YRuP (P-62m) by r2SCAN => reflectance (450 nm) 44 %, reflectance (550 nm) 44 %, reflectance (633 nm) 46 %, reflectance (650 nm) 46 %
Cd3TeS2 (Fdd2), missing S atom, site 8a at 0 0 0.14 by HSE06 (remark: further charges may be stable) => transition level above valence band (+2/0) 1.07 eV, transition level below conduction band (+2/0) 0.60 eV
Mg2SSe (P-4m2) by PBEsol => lowest optical phonon at the zone centre (negative if imaginary) 96.49 cm⁻¹, mean lattice thermal conductivity at 300 K 15.07 W/(m K), lattice thermal conductivity across the c axis at 300 K 16.26 W/(m K), lattice thermal conductivity along the c axis at 300 K 12.69 W/(m K), mean lattice thermal conductivity at 300 K with a single isotope of each element 15.96 W/(m K)
Mg3Rh2In (Cmmm) by r2SCAN => bulk modulus 94 GPa
C21H18O (P-1) by r2SCAN+rVV10 => mean Bader charge (C) 0.01 e, mean Bader charge (H) 0.05 e, mean Bader charge (O) -1.20 e
Ca2MgSb2 (Cmc21), n-type carriers by r2SCAN with spin–orbit coupling (remark: The undoped crystal's own electrons and holes change the coefficient by 10 μV/K or more up to 10¹⁸ per cm³ at 900 K, and the second set's often at heavier doping and lower temperature too. Those values hang on the gap, and on giving electrons and holes the same relaxation time. r2SCAN usually makes a gap too narrow. HSE06 gives these bands a gap of 0.85 eV) => Seebeck coefficient at 300 K (doping 1e+18 per cm³) -392 μV/K, Seebeck coefficient at 300 K (doping 1e+19 per cm³) -202 μV/K, Seebeck coefficient at 300 K (doping 1e+20 per cm³) -63 μV/K
SiTe2 (I-42d) by r2SCAN+rVV10 and r2SCAN (remark: signs depend on the cell's orientation) => piezoelectric strain coefficient (d14) -1.0 pC/N, piezoelectric strain coefficient (d36) 10.9 pC/N
monoclinic LuTaO4(010)/hexagonal WSe2(0001) by r2SCAN+rVV10 with HSE06 band edges => valence offset (film less substrate) -3.89 eV, conduction offset (film less substrate) 0.406 eV
NbCrSi(10-10) surface (P-62m), 11.4 Å film by PBEsol => mean distance to the nearest neighbour 2.451 Å, distance between the film's outermost nuclei 9.914 Å, shortest distance between two atoms 2.321 Å
BiCrTeO6 (P-31c) by r2SCAN+U and HSE06 => highest polar longitudinal frequency 715 cm-1
Ac2Lu2Te5S (Cm), -2.4% biaxial strain in the (010) plane by PBEsol => lowest optical phonon at the zone centre (negative if imaginary) 37.85 cm⁻¹
Sr2SnO4 (P42/ncm), Lu on the Sr site, 1 in 8 by HSE06 => theoretical widest gap near the Fermi level 3.680 eV, theoretical gap between filled and empty levels 0.000 eV; vs expt.: undoped Sr2SnO4 (Cmce): optical gap = 4.6 eV (roughly, at an unstated temperature, by optical absorption)
Hf2ZrN (Cmmm) by r2SCAN => lattice constant a 4.860 Å, lattice constant b 9.081 Å, lattice constant c 3.200 Å, density 10.87 g/cm³, mean distance to the nearest neighbour 2.236 Å
β-Ga2O3 (C2/m), Zr–N defect pair (Zr_Ga–N_O) by HSE06 => transition level above valence band (+2/+1) 1.39 eV, transition level below conduction band (+2/+1) 2.80 eV, transition level above valence band (+1/0) 1.69 eV, transition level below conduction band (+1/0) 2.50 eV
LuPa3N4(001) surface (P4/nmm) by r2SCAN => surface energy 1.59 J/m2
Sc4Sb3S (Cmmm) by r2SCAN => shear modulus 46.8 GPa, Young's modulus 116 GPa, Poisson ratio 0.24, density 5.09 g/cm³, hydrostatic bulk modulus 75.3 GPa, universal anisotropy index 0.62